First-principles data

VUO5 [Pbcm, no. 57] (temperature: 300) was studied in Boltzmann equation in PET-OMat, on a structure that the potential relaxed and DFT didn't, where its share of the lattice thermal conductivity that is tunnelling between modes at 300 K by the Boltzmann equation in a learned potential equals 21.02 %, its share of the heat-carrying phonons' scattering that is by four-phonon collisions at 300 K by the Boltzmann equation in a learned potential equals 12.8 %, its free path beyond which half of the heat is carried at 300 K by the Boltzmann equation in a learned potential equals 5.7 nm, its lattice thermal conductivity along a at 300 K by the Boltzmann equation in a learned potential equals 2.73 W/(m K), its lattice thermal conductivity along b at 300 K by the Boltzmann equation in a learned potential equals 1.91 W/(m K) and its lattice thermal conductivity along c at 300 K by the Boltzmann equation in a learned potential equals 2.45 W/(m K).
Within Boltzmann equation in PET-MAD, on a structure that the potential relaxed and DFT didn't, NiAs2 [Pa-3] (temperature: 300) is found to have a share of the lattice thermal conductivity that is tunnelling between modes at 300 K by the Boltzmann equation in a learned potential of 0.90 %, a share of the heat-carrying phonons' scattering that is by four-phonon collisions at 300 K by the Boltzmann equation in a learned potential of 5.6 %, a free path beyond which half of the heat is carried at 300 K by the Boltzmann equation in a learned potential of 105.1 nm, a lattice thermal conductivity along a at 300 K by the Boltzmann equation in a learned potential of 27.70 W/(m K), a lattice thermal conductivity along b at 300 K by the Boltzmann equation in a learned potential of 27.70 W/(m K) and a lattice thermal conductivity along c at 300 K by the Boltzmann equation in a learned potential of 27.70 W/(m K).
Within Boltzmann equation in PET-OMat, on a structure that the potential relaxed and DFT didn't, AlMnF6 [P-1, no. 2] (temperature: 300) is found to have a share of the lattice thermal conductivity that is tunnelling between modes at 300 K by the Boltzmann equation in a learned potential of 6.41 %, a share of the heat-carrying phonons' scattering that is by four-phonon collisions at 300 K by the Boltzmann equation in a learned potential of 8.7 %, a free path beyond which half of the heat is carried at 300 K by the Boltzmann equation in a learned potential of 13.4 nm, a lattice thermal conductivity along a at 300 K by the Boltzmann equation in a learned potential of 6.75 W/(m K), a lattice thermal conductivity along b at 300 K by the Boltzmann equation in a learned potential of 7.90 W/(m K) and a lattice thermal conductivity along c at 300 K by the Boltzmann equation in a learned potential of 5.98 W/(m K).
Within Boltzmann equation in PET-MAD, on a structure that the potential relaxed and DFT didn't, ZnB2O4 [Pnma, no. 62] (temperature: 300) is found to have a share of the lattice thermal conductivity that is tunnelling between modes at 300 K by the Boltzmann equation in a learned potential of 1.69 %, a share of the heat-carrying phonons' scattering that is by four-phonon collisions at 300 K by the Boltzmann equation in a learned potential of 3.8 %, a free path beyond which half of the heat is carried at 300 K by the Boltzmann equation in a learned potential of 107.2 nm, a lattice thermal conductivity along a at 300 K by the Boltzmann equation in a learned potential of 17.12 W/(m K), a lattice thermal conductivity along b at 300 K by the Boltzmann equation in a learned potential of 31.50 W/(m K) and a lattice thermal conductivity along c at 300 K by the Boltzmann equation in a learned potential of 31.85 W/(m K).
Within Boltzmann equation in PET-OMat, on a structure that the potential relaxed and DFT didn't, YGdO2S [P3m1, no. 156] (temperature: 300) is found to have a share of the lattice thermal conductivity that is tunnelling between modes at 300 K by the Boltzmann equation in a learned potential of 0.93 %, a share of the heat-carrying phonons' scattering that is by four-phonon collisions at 300 K by the Boltzmann equation in a learned potential of 4.3 %, a free path beyond which half of the heat is carried at 300 K by the Boltzmann equation in a learned potential of 57.9 nm, a lattice thermal conductivity along a at 300 K by the Boltzmann equation in a learned potential of 12.02 W/(m K), a lattice thermal conductivity along b at 300 K by the Boltzmann equation in a learned potential of 12.02 W/(m K) and a lattice thermal conductivity along c at 300 K by the Boltzmann equation in a learned potential of 7.74 W/(m K).
Measurements on InAgTe2 (I-42d) find a thermal conductivity of 2.05 W/(m K) (polycrystal, 295 K, laser flash) and a thermal conductivity of 1.55 W/(m K) (chalcopyrite). Within Boltzmann equation in PET-MAD, on a structure that the potential relaxed and DFT didn't, chalcopyrite InAgTe2 (temperature: 300) is found to have a share of the lattice thermal conductivity that is tunnelling between modes at 300 K by the Boltzmann equation in a learned potential of 5.09 %, a share of the heat-carrying phonons' scattering that is by four-phonon collisions at 300 K by the Boltzmann equation in a learned potential of 28.9 %, a free path beyond which half of the heat is carried at 300 K by the Boltzmann equation in a learned potential of 124.3 nm, a lattice thermal conductivity along a at 300 K by the Boltzmann equation in a learned potential of 1.77 W/(m K), a lattice thermal conductivity along b at 300 K by the Boltzmann equation in a learned potential of 1.77 W/(m K) and a lattice thermal conductivity along c at 300 K by the Boltzmann equation in a learned potential of 1.82 W/(m K).
Ga5La3O12 [Ia-3d, no. 230] (temperature: 300) was studied in Boltzmann equation in PET-MAD, on a structure that the potential relaxed and DFT didn't, where its share of the lattice thermal conductivity that is tunnelling between modes at 300 K by the Boltzmann equation in a learned potential equals 11.40 %, its share of the heat-carrying phonons' scattering that is by four-phonon collisions at 300 K by the Boltzmann equation in a learned potential equals 3.2 %, its free path beyond which half of the heat is carried at 300 K by the Boltzmann equation in a learned potential equals 198.8 nm, its lattice thermal conductivity along a at 300 K by the Boltzmann equation in a learned potential equals 6.72 W/(m K), its lattice thermal conductivity along b at 300 K by the Boltzmann equation in a learned potential equals 6.72 W/(m K) and its lattice thermal conductivity along c at 300 K by the Boltzmann equation in a learned potential equals 6.72 W/(m K).
GaInZn3O6 [R3m, no. 160] (temperature: 300) was studied in Boltzmann equation in PET-MAD, on a structure that the potential relaxed and DFT didn't, where its share of the lattice thermal conductivity that is tunnelling between modes at 300 K by the Boltzmann equation in a learned potential equals 1.02 %, its share of the heat-carrying phonons' scattering that is by four-phonon collisions at 300 K by the Boltzmann equation in a learned potential equals 8.8 %, its free path beyond which half of the heat is carried at 300 K by the Boltzmann equation in a learned potential equals 118.9 nm, its lattice thermal conductivity along a at 300 K by the Boltzmann equation in a learned potential equals 27.84 W/(m K), its lattice thermal conductivity along b at 300 K by the Boltzmann equation in a learned potential equals 27.84 W/(m K) and its lattice thermal conductivity along c at 300 K by the Boltzmann equation in a learned potential equals 13.91 W/(m K).